Simulation summary

According to HSE06 hybrid DFT, SrCrO$_{3}$ (P2$_{1}$/m) has a computed direct band gap of 1.93 eV.
According to r2SCAN+U, langbeinite-type K$_{2}$Be$_{3}$Mn$_{2}$F$_{12}$ has an electron density-of-states effective mass of 0.46 mₑ, a conduction band effective density of states N$_{c}$ at 300 K of 7.8e+18 cm^-3, an energy separation to the next conduction band of the same spin of 0.94 eV, an energy separation to the opposite-spin conduction band minimum of 0.04 eV, a hole effective mass m$_{h}$* of 18 mₑ and a hole density-of-states effective mass of 13 mₑ.
According to r2SCAN+rVV10, Sn$_{6}$As$_{2}$Se$_{3}$S (C2/m) has a nearest-neighbour bond length d(Sn–As) of 2.85 Å, a nearest-neighbour bond length d(Sn–S) of 2.88 Å and a nearest-neighbour bond length d(Sn–Se) of 2.91 Å.
At the HSE12s level, the (11$\bar{2}$0) surface plane of RbKAg$_{2}$Te$_{2}$ (P$\bar{3}$m1) (9.5 Å film) shows a computed bandgap energy of 2.32 eV.
At the r2SCAN + SOC level, electron transport in Sr$_{2}$SnF$_{8}$ (C2/m) shows a S at carrier concentration 1e+18 cm⁻³ and T = 600 K of -549 μV K⁻¹, a S at carrier concentration 1e+19 cm⁻³ and T = 600 K of -352 μV K⁻¹, a S at carrier concentration 1e+20 cm⁻³ and T = 600 K of -168 μV K⁻¹ and a S at carrier concentration 1e+21 cm⁻³ and T = 600 K of -47 μV K⁻¹.
According to r2SCAN meta-GGA, Sc3Pd4P4 (Immm) has an ε$_{1}$ at 633 nm of 9.0 and an ε″(633 nm) of 18.
According to r2SCAN+U, FeTi$_{5}$(PO$_{4}$)$_{6}$ (P1) has an average atomic basin volume of iron from Bader analysis of 9.6 Å3, an average atomic basin volume of titanium from Bader analysis of 8.5 Å3, an average atomic basin volume of phosphorus from Bader analysis of 2.8 Å3 and an average atomic basin volume of oxygen from Bader analysis of 15.3 Å3.
According to r2SCAN+rVV10, tetragonal PdS (110)/cubic Si (110) has an ideal work of separation of 2.01 J/m2, a shortest interatomic distance across the interface of 2.15 Å and an interface dipole of 0.732 eV.
When TmZn (Pm-3m) is measured, the volume is 21.70 Å³/atom (diffraction). According to optB86b-vdW, CsCl-type TmZn has a volume per atom of 21.1 Å³ per atom.
According to HSE06 hybrid DFT, As on N's site next to P on N's site in wurtzite GaN (P63mc) has a (1+/2+) level relative to the valence band maximum of 0.98 eV, a (1+/2+) level's depth below the conduction band minimum of 2.22 eV, a (0/1+) level relative to the valence band maximum of 1.04 eV and a (0/1+) level's depth below the conduction band minimum of 2.15 eV.
According to DFT-LDA, CSe$_{2}$ (P4$_{2}$/mnm) (remark: doubtful) has a reciprocal of the direction-averaged inverse hole effective mass of 1.058 mₑ.
At the r2SCAN+U level, La$_{4}$FeO$_{8}$ (Cmmm) shows a ρ$_{calc}$ of 6.73 g/cm³.
According to r2SCAN+rVV10 with HSE06 band edges, a Br$_{\mathrm{I}}$ center in ReI$_{3}$ (P2$_{1}$/m) (site 2e at 0.46 0.25 0.56, in equilibrium with the phases into which the crystal would decompose) has a formation energy for E$_{F}$ in the middle of the band gap of 0.53 eV.
At the r2SCAN+rVV10 level, RbAuSe (Cmcm) shows a largest phonon frequency in the Brillouin zone of 243 cm-1 and a highest LO phonon frequency at Γ of 243 cm-1.
According to r2SCAN meta-GGA, the (01$\bar{1}$8) surface plane of Ga$_{2}$Ti$_{4}$N$_{3}$ (R$\bar{3}$m) has a work function of 3.53 eV.
According to r2SCAN+rVV10, Mg(H$_{2}$PO$_{4}$)$_{2}$·2H$_{2}$O (P2$_{1}$/c) has a C$_{11}$ of 80.5 GPa, a C$_{12}$ of 37.8 GPa, a C$_{13}$ of 25.1 GPa, a C$_{22}$ of 104 GPa, a C$_{23}$ of 46.4 GPa and a C$_{33}$ of 94.6 GPa.
According to PBEsol + SOC, ScZrBi (P4/nmm) has a phonon energy ħω below which 50% of the resistivity ρ(77 K) arises of 9.8 meV.
At the r2SCAN meta-GGA level, Pd$_{6}$Sb$_{2}$P (P$\bar{6}$2m) shows a 4d-projected electron count per Pd site in the occupied bands of 9.3, a DOS-weighted average of E − E$_{F}$ over occupied Pd 4d states of -3.61 eV, a 5s-projected electron count per Sb site in the occupied bands of 1.6, a DOS-weighted average of E − E$_{F}$ over occupied Sb 5s states of -10.30 eV, a 5p-projected electron count per Sb site in the occupied bands of 3.3 and a DOS-weighted average of E − E$_{F}$ over occupied Sb 5p states of -4.52 eV.
At the r2SCAN+rVV10 level, CsUZrTe5 (Pmma) shows a plasma frequency of 2.27 eV, an rms Fermi velocity ⟨v_F²⟩^(1/2) of 4.89 ×10⁵ m/s, a ρ$_{0λ}$ product of 64.0 ×10⁻¹⁶ Ω m², a minimum plasma frequency of 0.13 eV, a maximum Drude plasma frequency of 3.83 eV and a ρ$_{0λ}$ along the best axis of 25.6 ×10⁻¹⁶ Ω m².
At the r2SCAN meta-GGA level, VCuSb (I4/mmm) shows a formation enthalpy of -0.13 eV/atom.
When ZnMoO4 (P-1) is measured, the formation enthalpy is -1139.7 kJ/mol. According to HSE06 hybrid DFT, ZnMoO4 (P2/c) has a formation enthalpy of -1.79 eV/atom.
According to r2SCAN meta-GGA, Au$_{2}$SnP$_{2}$ (Cmcm) has an optical reflectivity R at 450 nm of 47 %, an optical reflectivity R at 550 nm of 51 %, an optical reflectivity R at 633 nm of 47 % and an optical reflectivity R at 650 nm of 47 %.
According to r2SCAN meta-GGA, Na2ScInS4 (P2/m) has an average atomic basin volume of sodium from Bader analysis of 9.1 Å3, an average atomic basin volume of scandium from Bader analysis of 10.2 Å3, an average atomic basin volume of indium from Bader analysis of 14.9 Å3 and an average atomic basin volume of sulfur from Bader analysis of 30.4 Å3.
According to r2SCAN meta-GGA, Y$_{6}$NiIr (Pmc2$_{1}$) has a formation enthalpy of -0.39 eV/atom.
At the HSE06 with spin-orbit coupling level, RbInS$_{2}$ (C2/c) (on the r2SCAN+rVV10 structure) shows a computed direct band gap of 3.25 eV.
At the r2SCAN meta-GGA level, YScCS (R3m) shows an interband part of Im ε(ω) at a photon energy of 3 eV of 5.1 and an interband part of Im ε(ω) at a photon energy of 5 eV of 8.1.
According to r2SCAN meta-GGA, Mg$_{4}$PdSn$_{2}$ (Cmmm) has an EFG V$_{zz}$ (Pd) of 1.80 ×10²¹ V/m², an EFG asymmetry parameter η at the Pd site of 0.69, an absolute value of eQV_zz/h at the palladium nucleus of 28.7 MHz, a highest zero-field quadrupole resonance frequency of the Pd nuclei of 7.99 MHz, an EFG V$_{zz}$ (Sn) of -16.0 ×10²¹ V/m² and an EFG asymmetry parameter η at the Sn site of 0.34.
At the r2SCAN+rVV10 level, SrCa$_{2}$PuSe$_{4}$ (P2/m) shows a net magnetic moment μ of 0.74 μB per atom.
At the r2SCAN+U+rVV10 level, MnIrCl$_{6}$ (C2) shows a M$_{tot}$ (monolayer) of 4 μB per formula unit, an overall nucleus-to-nucleus thickness of the 2D sheet of 2.71 Å, a d$_{interlayer}$ (bulk) of 5.63 Å and a shortest interlayer contact distance d$_{min}$ of 3.48 Å.
According to r2SCAN+rVV10, ML arsenene contacted by NbSe$_{2}$ has a work of adhesion W$_{adh}$ for rigid separation of 0.306 J/m2, a sheet-to-surface distance of 3.22 Å, a contact work function of 5.80 eV and a vacuum-level shift ΔE$_{vac}$ upon sheet adsorption of -0.582 eV.
At the SevenNet-l3i5 (machine-learned potential) level, a Sn$_{\mathrm{Zr}}$ center (site 3 of 3) in HfZr$_{5}$N$_{5}$ (P$\bar{1}$) (1 in 15) shows a ΔE$_{sub}$ of 4.15 eV.
According to r2SCAN+rVV10, the (101) surface plane of GeTe (Pnma) (terminated by Ge over Ge) has a mean of the two principal surface stresses (tension positive) of 0.7 N/m.